barium zirconate (I4/mcm) was studied in DFT (r2SCAN), where its elastic shear modulus equals 97.7 GPa, its Young's modulus equals 244 GPa, its Poisson ratio (ν) equals 0.25, its mass density equals 6.18 g/cm3, its hydrostatic bulk modulus equals 160 GPa and its universal anisotropic index equals 0.07. Measurements on BaZrO3 (Pm-3m) find a shear modulus of 103 GPa, a Young's modulus of 240.5 GPa (polycrystal, 96% dense, 298 K) and a Poisson's ratio of 0.31. Measurements on BaZrO3 (cubic perovskite, Pm-3m) find a density of 6.23 g/cm³ (theoretical density). Within DFT (r2SCAN), MgPd6As4 (P-6m2) is found to have an elastic shear modulus of 15.2 GPa, a Young's modulus of 43.9 GPa, a Poisson ratio (ν) of 0.45, a mass density of 8.78 g/cm3, a hydrostatic bulk modulus of 135 GPa and a universal anisotropic index of 2.3. Ti4CuO2 (Cmcm) was studied in DFT (r2SCAN), where its elastic shear modulus equals 96.0 GPa, its Young's modulus equals 247 GPa, its Poisson ratio (ν) equals 0.29, its mass density equals 5.69 g/cm3, its hydrostatic bulk modulus equals 192 GPa and its universal anisotropic index equals 0.30. Li2Ca2N (R-3m) was studied in r2SCAN+rVV10, where its elastic shear modulus equals 12 GPa and its Young's modulus equals 30 GPa.